| crystal | symmetry | case | method | result | measured |
|---|---|---|---|---|---|
| LiCu2Al | Fm-3m, cubic | - | PET-MAD corrected by r2SCAN, by thermodynamic integration | melting temperature T_m 822 K; latent heat of melting from a potential corrected by density functional theory 40.8 kJ/mol; volume change on fusion from a machine-learning potential with DFT corrections 8.9 % | - |
| KCuS2 | Cmcm, orthorhombic | element: Cu | harmonic phonons in HSE06 (as a correction to r2SCAN's) | upper-to-lower edge frequency ratio of the lowest phonon band gap (HSE06, 1 if no gap) 1.34; zero-point vibrational energy calculated with HSE06 34.6 meV per atom; vibrational entropy at 298 K (HSE06) 141.2 J/(mol K); isochoric phonon heat capacity at 298 K (harmonic, HSE06 hybrid functional) 91.2 J/(mol K); average vibrational frequency of Cu (HSE06) 208 cm-1; HSE06 mean force constant of Cu 237 N/m | - |
| CoGaAl2O6 | R3 | - | PET-OMAD, quasi-harmonic to first order, at constant pressure (on a structure that the potential relaxed and DFT didn't) | MLIP-predicted specific heat at constant pressure at 300 K 173 J/(mol K) | - |
| wurtzite beryllia (BeO) | - | at 3 GPa | DFT-PBEsol | lowest zone-center optical phonon frequency (negative if imaginary) 324.0 cm-1; average linear thermal expansion coefficient at 300 K 3.993 ppm/K; linear thermal expansion coefficient perpendicular to the c axis at 300 K 4.177 ppm/K; α_c at 300 K 3.624 ppm/K; Grüneisen constant γ at 300 K 0.883; constant-pressure heat capacity (Cp) at 300 K 25.44 J/(mol K) | BeO (P63mc) at ambient pressure: linear thermal expansion coefficient 7.1 10⁻⁶/K (in the basal plane, 301 to 525 K), linear thermal expansion coefficient 8.9 10⁻⁶/K (along c, 301 to 1405 K), Grüneisen parameter 1.19 (298 K), heat capacity 26.26 J/(mol K); BeO (α, P63mc) at ambient pressure: linear thermal expansion coefficient 8.9 10⁻⁶/K (ceramic, 298 to 1273 K, 99.5% BeO, 2.90 g/cm3) |
| HoPd5Ge | P4/mmm, tetragonal | - | PBEsol, quasi-harmonic to first order, at constant pressure, with the electrons' part, if any | molar heat capacity C_p at 300 K using the PBEsol functional 170.8 J/(mol K) | - |
| Li8SeS3 | Pm-3m, cubic | - | PET-OMAD-S (machine-learned potential) | average linear thermal expansion coefficient at 300 K 26.40 ppm/K; Grüneisen constant γ at 300 K 1.360; constant-pressure heat capacity (Cp) at 300 K 262.1 J/(mol K); S(298.15 K) 257.5 J/(mol K) | - |
| Mg3Ni5Ga2H3 | P4/mmm, tetragonal | element: H | a learned potential, harmonic, at constant volume, on a structure that the potential relaxed and DFT didn't | harmonic heat capacity at 298 K by a learned potential 252 J/(mol K) | - |
| GaIn2P3 | P3m1 | - | DFT-PBEsol | lowest zone-center optical phonon frequency (negative if imaginary) 46.74 cm-1; average linear thermal expansion coefficient at 300 K 4.498 ppm/K; linear thermal expansion coefficient perpendicular to the c axis at 300 K 4.706 ppm/K; α_c at 300 K 4.080 ppm/K; Grüneisen constant γ at 300 K 0.604; constant-pressure heat capacity (Cp) at 300 K 134.76 J/(mol K) | - |
| Mg2RhH6 | Fm-3m, cubic | temperature: 50 | PET-MAD, anharmonic (SCPH), on a structure that the potential relaxed and DFT didn't | SCPH vibrational entropy S_vib at 50 K (MLIP) 6.3 J/(mol K); onset temperature of phonon stability (SCPH, ML potential) 0.0 K | - |
| Heusler TiRu2Al | Fm-3m | - | DFT-PBEsol | lowest zone-center optical phonon frequency (negative if imaginary) 191.8 cm-1; average linear thermal expansion coefficient at 300 K 7.063 ppm/K; Grüneisen constant γ at 300 K 1.730; constant-pressure heat capacity (Cp) at 300 K 93.28 J/(mol K); S(298.15 K) 105.60 J/(mol K) | - |
| WReAl | P4/nmm, tetragonal | - | r2SCAN, harmonic | r2SCAN ratio of the top to the bottom of the first phonon gap (1 if gapless) 1.07; zero-point energy (r2SCAN) 40.0 meV per atom; DFT (r2SCAN) vibrational entropy at T = 298 K 82.8 J/(mol K) | - |
| Nd3ThN4 | Pm-3m, cubic | - | PBEsol, quasi-harmonic to first order, at constant pressure, with the electrons' part, if any | molar heat capacity C_p at 300 K using the PBEsol functional 180.0 J/(mol K) | - |
| rock-salt LaP | Fm-3m | - | DFT-PBEsol | average linear thermal expansion coefficient at 300 K 8.832 ppm/K; Grüneisen constant γ at 300 K 1.406; constant-pressure heat capacity (Cp) at 300 K 47.78 J/(mol K); S(298.15 K) 67.18 J/(mol K) | heat capacity 44.36 J/(mol K) (single crystal, 300 K, relaxation calorimetry) |
| niccolite (nickel monoarsenide) (NiAs) | - | at 8 GPa | PET-OMAD-S (machine-learned potential) | lowest zone-center optical phonon frequency (negative if imaginary) 152.3 cm-1; average linear thermal expansion coefficient at 300 K 11.92 ppm/K; Grüneisen constant γ at 300 K 2.218; constant-pressure heat capacity (Cp) at 300 K 47.50 J/(mol K); S(298.15 K) 63.42 J/(mol K) | NiAs (P63/mmc) at ambient pressure: standard entropy 45.4 J/(mol K) (298.15 K) |
| LuB2C2 | P4/mbm, tetragonal | - | PBEsol, quasi-harmonic to first order, at constant pressure, with the electrons' part, if any | molar heat capacity C_p at 300 K using the PBEsol functional 73.0 J/(mol K) | - |
| NaCaYF6 | P3, trigonal | - | PBEsol, harmonic | edge ratio ν_high/ν_low of the lowest-frequency vibrational band gap calculated with PBEsol (1 if no gap opens) 1; PBEsol zero-point energy 47.3 meV per atom; S_vib (298 K, PBEsol) 211.5 J/(mol K); constant-volume heat capacity at 298 K (PBEsol, harmonic approximation) 196.2 J/(mol K) | - |
| epsilon-hafnium(II) hydride (HfH2) | I4/mmm, tetragonal | - | DFT-PBEsol | lowest zone-center optical phonon frequency (negative if imaginary) 1091 cm-1; average linear thermal expansion coefficient at 300 K 5.466 ppm/K; Grüneisen constant γ at 300 K 1.331; constant-pressure heat capacity (Cp) at 300 K 29.478 J/(mol K); S(298.15 K) 40.86 J/(mol K) | - |
| L12 TiIr3 | Pm-3m, cubic | - | PET-OMAD-S (machine-learned potential) | lowest zone-center optical phonon frequency (negative if imaginary) 131.0 cm-1; average linear thermal expansion coefficient at 300 K 7.778 ppm/K; Grüneisen constant γ at 300 K 2.470; constant-pressure heat capacity (Cp) at 300 K 96.12 J/(mol K); S(298.15 K) 131.88 J/(mol K) | - |
| La4Si2Bi | I-42d, tetragonal | - | PBEsol, harmonic | edge ratio ν_high/ν_low of the lowest-frequency vibrational band gap calculated with PBEsol (1 if no gap opens) 1.16; PBEsol zero-point energy 22.1 meV per atom; S_vib (298 K, PBEsol) 298.9 J/(mol K) | - |
| Li2Ni2TiO5 | C2, monoclinic | - | harmonic phonons (r2SCAN+U, with PBEsol+U's Born charges) | r²SCAN+U mean phonon frequency ⟨ω⟩ 364 cm-1; upper limit of the r²SCAN+U phonon spectrum 774 cm-1; zero-point energy (r2SCAN+U) 67.7 meV per atom; harmonic isochoric heat capacity at 298 K from r2SCAN with a Hubbard U correction 191 J/(mol K) | - |
| Mo4PdP5 | P63/mmc | - | a learned potential, quasi-harmonic to first order, at constant pressure, on a structure that the potential relaxed and DFT didn't | MLIP-predicted specific heat at constant pressure at 300 K 216 J/(mol K) | - |
| CaLaPdH5 | I4mm, tetragonal | element: H | a learned potential, harmonic, on a structure that the potential relaxed and DFT didn't | upper edge divided by lower edge of the lowest-frequency gap in the phonon spectrum computed with a machine-learning force field (1 without a gap) 1.04; E_ZP (ML potential) 110.0 meV per atom; S_vib (298 K, MLIP) 131.2 J/(mol K); average vibrational frequency of H from a machine-learning potential 867 cm-1; one-dimensional root-mean-square displacement of hydrogen at 298 K (MLIP) 0.157 angstrom | - |
| Cu3In2GaO6 | C2/m, monoclinic | - | DFT-PBEsol | average linear thermal expansion coefficient at 300 K 4.787 ppm/K; Grüneisen constant γ at 300 K 0.749; constant-pressure heat capacity (Cp) at 300 K 240.4 J/(mol K); S(298.15 K) 279.7 J/(mol K) | - |
| BaIr4As12 | Im-3, cubic | - | a learned potential, quasi-harmonic to first order, at constant pressure, on a structure that the potential relaxed and DFT didn't | MLIP-predicted specific heat at constant pressure at 300 K 400 J/(mol K) | - |